Simulation summary

r2SCAN+U run on BaSrMn2O5 in P4/mmm finished: vibrational entropy (50 K) = 10.8 J/(mol K), vibrational entropy (100 K) = 45.0 J/(mol K), vibrational entropy (200 K) = 126.0 J/(mol K), vibrational entropy (298 K) = 193.5 J/(mol K), vibrational entropy (600 K) = 333.9 J/(mol K), vibrational entropy (1000 K) = 445.5 J/(mol K)
r²SCAN run on Er6Cu16Al7 in Fm-3m, No. 225 finished: vibrational entropy (50 K) = 90 J/(mol K), vibrational entropy (100 K) = 322 J/(mol K), vibrational entropy (200 K) = 705 J/(mol K), vibrational entropy (298 K) = 966 J/(mol K), vibrational entropy (600 K) = 1453 J/(mol K), vibrational entropy (1000 K) = 1818 J/(mol K)
r²SCAN run on strontium gallate (SrGa2O4) in P21/c, No. 14 finished: vibrational entropy (50 K) = 13.3 J/(mol K), vibrational entropy (100 K) = 44.8 J/(mol K), vibrational entropy (200 K) = 104.3 J/(mol K), vibrational entropy (298 K) = 153.3 J/(mol K), vibrational entropy (600 K) = 258.3 J/(mol K), vibrational entropy (1000 K) = 343.7 J/(mol K)
r²SCAN run on monoclinic hafnium oxide (HfO2) finished: vibrational entropy (50 K) = 3.3 J/(mol K), vibrational entropy (100 K) = 13.2 J/(mol K), vibrational entropy (200 K) = 36.0 J/(mol K), vibrational entropy (298 K) = 56.1 J/(mol K), vibrational entropy (600 K) = 100.8 J/(mol K), vibrational entropy (1000 K) = 137.1 J/(mol K) [observed: standard entropy = 14.18 cal/(mol K) (monoclinic, 298 K)]
r²SCAN run on CuGeF6 in P-1, No. 2 finished: vibrational entropy (50 K) = 12.8 J/(mol K), vibrational entropy (100 K) = 46.4 J/(mol K), vibrational entropy (200 K) = 117.6 J/(mol K), vibrational entropy (298 K) = 176.0 J/(mol K), vibrational entropy (600 K) = 299.2 J/(mol K), vibrational entropy (1000 K) = 397.6 J/(mol K)
r2SCAN+rVV10 run on indium monoselenide (InSe) in Pmmn, No. 59 finished: vibrational entropy (50 K) = 19.2 J/(mol K), vibrational entropy (100 K) = 41.4 J/(mol K), vibrational entropy (200 K) = 71.4 J/(mol K), vibrational entropy (298 K) = 90.2 J/(mol K), vibrational entropy (600 K) = 124.6 J/(mol K), vibrational entropy (1000 K) = 150.0 J/(mol K) [observed: InSe (R3m): standard entropy = 82.2 J/(mol K) (298.15 K, adiabatic calorimetry)]
r²SCAN run on BaRhTeO6 in P312 finished: vibrational entropy (50 K) = 18.9 J/(mol K), vibrational entropy (100 K) = 54.9 J/(mol K), vibrational entropy (200 K) = 125.1 J/(mol K), vibrational entropy (298 K) = 185.4 J/(mol K), vibrational entropy (600 K) = 318.6 J/(mol K), vibrational entropy (1000 K) = 427.5 J/(mol K)
r²SCAN run on YAgSeS in P21, No. 4 finished: vibrational entropy (50 K) = 24.4 J/(mol K), vibrational entropy (100 K) = 62.4 J/(mol K), vibrational entropy (200 K) = 118.8 J/(mol K), vibrational entropy (298 K) = 156.0 J/(mol K), vibrational entropy (600 K) = 224.0 J/(mol K), vibrational entropy (1000 K) = 274.4 J/(mol K)
r²SCAN run on InN in F-43m finished: vibrational entropy (50 K) = 4.2 J/(mol K), vibrational entropy (100 K) = 14.0 J/(mol K), vibrational entropy (200 K) = 31.0 J/(mol K), vibrational entropy (298 K) = 45.0 J/(mol K), vibrational entropy (600 K) = 75.4 J/(mol K), vibrational entropy (1000 K) = 99.8 J/(mol K) [observed: InN (P63mc): standard entropy = 10.4 cal/(mol K) (298.15 K)]
r²SCAN run on HfZr2Ni4Sb4 in I-42m finished: vibrational entropy (50 K) = 29 J/(mol K), vibrational entropy (100 K) = 110 J/(mol K), vibrational entropy (200 K) = 255 J/(mol K), vibrational entropy (298 K) = 355 J/(mol K), vibrational entropy (600 K) = 541 J/(mol K), vibrational entropy (1000 K) = 680 J/(mol K)
r2SCAN+U run on trirutile cobalt tantalate (CoTa2O6) finished: vibrational entropy (50 K) = 14.4 J/(mol K), vibrational entropy (100 K) = 46.8 J/(mol K), vibrational entropy (200 K) = 117.0 J/(mol K), vibrational entropy (298 K) = 179.1 J/(mol K), vibrational entropy (600 K) = 313.2 J/(mol K), vibrational entropy (1000 K) = 422.1 J/(mol K)
r²SCAN run on LaAu2(SO4)4 in C2/m finished: vibrational entropy (50 K) = 51 J/(mol K), vibrational entropy (100 K) = 143 J/(mol K), vibrational entropy (200 K) = 306 J/(mol K), vibrational entropy (298 K) = 439 J/(mol K), vibrational entropy (600 K) = 745 J/(mol K), vibrational entropy (1000 K) = 1010 J/(mol K)
r²SCAN run on MnFe6Ge6 in P6/mmm, No. 191 finished: vibrational entropy (50 K) = 30 J/(mol K), vibrational entropy (100 K) = 118 J/(mol K), vibrational entropy (200 K) = 283 J/(mol K), vibrational entropy (298 K) = 399 J/(mol K), vibrational entropy (600 K) = 618 J/(mol K), vibrational entropy (1000 K) = 781 J/(mol K)
r²SCAN run on CaAgF4 in I4/mcm finished: vibrational entropy (50 K) = 10.8 J/(mol K), vibrational entropy (100 K) = 42.6 J/(mol K), vibrational entropy (200 K) = 106.8 J/(mol K), vibrational entropy (298 K) = 156.6 J/(mol K), vibrational entropy (600 K) = 253.8 J/(mol K), vibrational entropy (1000 K) = 328.8 J/(mol K)
r2SCAN+U run on nickel sulfate (NiSO4) in Cmcm, No. 63 finished: vibrational entropy (50 K) = 3.6 J/(mol K), vibrational entropy (100 K) = 19.2 J/(mol K), vibrational entropy (200 K) = 57.6 J/(mol K), vibrational entropy (298 K) = 91.8 J/(mol K), vibrational entropy (600 K) = 170.4 J/(mol K), vibrational entropy (1000 K) = 239.4 J/(mol K) [observed: standard entropy = 92 J/(mol K) (298.15 K)]
r2SCAN+U run on BiNi2ScO6 in R3, No. 146 finished: vibrational entropy (50 K) = 9 J/(mol K), vibrational entropy (100 K) = 38 J/(mol K), vibrational entropy (200 K) = 116 J/(mol K), vibrational entropy (298 K) = 187 J/(mol K), vibrational entropy (600 K) = 339 J/(mol K), vibrational entropy (1000 K) = 461 J/(mol K)
r2SCAN+U run on ZnNiSnO4 in Imma, No. 74 finished: vibrational entropy (50 K) = 6.3 J/(mol K), vibrational entropy (100 K) = 28.7 J/(mol K), vibrational entropy (200 K) = 81.9 J/(mol K), vibrational entropy (298 K) = 130.2 J/(mol K), vibrational entropy (600 K) = 235.9 J/(mol K), vibrational entropy (1000 K) = 321.3 J/(mol K)
r2SCAN+U run on BaNiO2 in Cmcm, No. 63 finished: vibrational entropy (50 K) = 12.0 J/(mol K), vibrational entropy (100 K) = 32.4 J/(mol K), vibrational entropy (200 K) = 69.2 J/(mol K), vibrational entropy (298 K) = 98.8 J/(mol K), vibrational entropy (600 K) = 161.2 J/(mol K), vibrational entropy (1000 K) = 210.0 J/(mol K)
r²SCAN run on GdMoN3 in C2/c, No. 15 finished: vibrational entropy (50 K) = 10.0 J/(mol K), vibrational entropy (100 K) = 31.0 J/(mol K), vibrational entropy (200 K) = 72.0 J/(mol K), vibrational entropy (298 K) = 105.5 J/(mol K), vibrational entropy (600 K) = 178.5 J/(mol K), vibrational entropy (1000 K) = 238.5 J/(mol K)
r²SCAN run on Mo3Al8 in C2/m, No. 12 finished: vibrational entropy (50 K) = 7 J/(mol K), vibrational entropy (100 K) = 44 J/(mol K), vibrational entropy (200 K) = 148 J/(mol K), vibrational entropy (298 K) = 235 J/(mol K), vibrational entropy (600 K) = 412 J/(mol K), vibrational entropy (1000 K) = 549 J/(mol K)
r²SCAN run on Tb3Cu3Sb4 in I-43d, No. 220 finished: vibrational entropy (50 K) = 51 J/(mol K), vibrational entropy (100 K) = 154 J/(mol K), vibrational entropy (200 K) = 303 J/(mol K), vibrational entropy (298 K) = 398 J/(mol K), vibrational entropy (600 K) = 569 J/(mol K), vibrational entropy (1000 K) = 696 J/(mol K)
r²SCAN run on pyrite-type NiS2 in Pa-3 finished: vibrational entropy (50 K) = 3.0 J/(mol K), vibrational entropy (100 K) = 16.5 J/(mol K), vibrational entropy (200 K) = 48.0 J/(mol K), vibrational entropy (298 K) = 72.6 J/(mol K), vibrational entropy (600 K) = 121.2 J/(mol K), vibrational entropy (1000 K) = 158.7 J/(mol K) [observed: standard entropy = 72 J/(mol K) (298 K)]
r²SCAN run on SrBiO2I in Cmcm, No. 63 finished: vibrational entropy (50 K) = 28.0 J/(mol K), vibrational entropy (100 K) = 67.5 J/(mol K), vibrational entropy (200 K) = 126.5 J/(mol K), vibrational entropy (298 K) = 168.5 J/(mol K), vibrational entropy (600 K) = 250.0 J/(mol K), vibrational entropy (1000 K) = 312.5 J/(mol K)
r2SCAN+rVV10 run on Am4OBr6 in P63mc, No. 186 finished: vibrational entropy (50 K) = 110 J/(mol K), vibrational entropy (100 K) = 242 J/(mol K), vibrational entropy (200 K) = 408 J/(mol K), vibrational entropy (298 K) = 513 J/(mol K), vibrational entropy (600 K) = 701 J/(mol K), vibrational entropy (1000 K) = 840 J/(mol K)